Formula  Symmetry  System  Method  Remark  Sommerfeld parameter γ [mJ/(mol K²)]  measured
NiAs-type PdTe  -  -  PBEsol+DMFT  -  2.736  Sommerfeld coefficient = 6.3 mJ/(mol K²) (below 10 K, from the heat capacity, on a polycrystal)
MoTiS3Te  P3m1  -  PBEsol+DMFT  -  6.936  -
Sn2VSe6  R-3  -  PBEsol+DMFT  not the ground state  14.589  -
Ni8CrV  P4/m  -  PBEsol+DMFT  -  41.13  -
SnZrTiHf  P4mm  with the lattice vectors of HfTiNbSn  PBEsol+DMFT  -  12.636  -
TiTa2ZrO8  P2/m  pressure: 7.5 GPa  PBEsol+DMFT  -  39.64  -
WNb2TaS2O6  Cm  -  PBEsol+DMFT  -  13.08  -
AgCoRu6  Pm-3  -  PBEsol+DMFT  -  49.560  -
NiTiCaAs2  I-4m2  -  PBEsol+DMFT  -  2.115  -
HfRuCoAl  F-43m  on the lattice of HfRuIrAl  PBEsol+DMFT  -  0.804  -
V3Te2Se4  Cm  -  PBEsol+DMFT  -  24.840  -
W3VTa2  P4/mmm  -  PBEsol+DMFT  -  11.964  -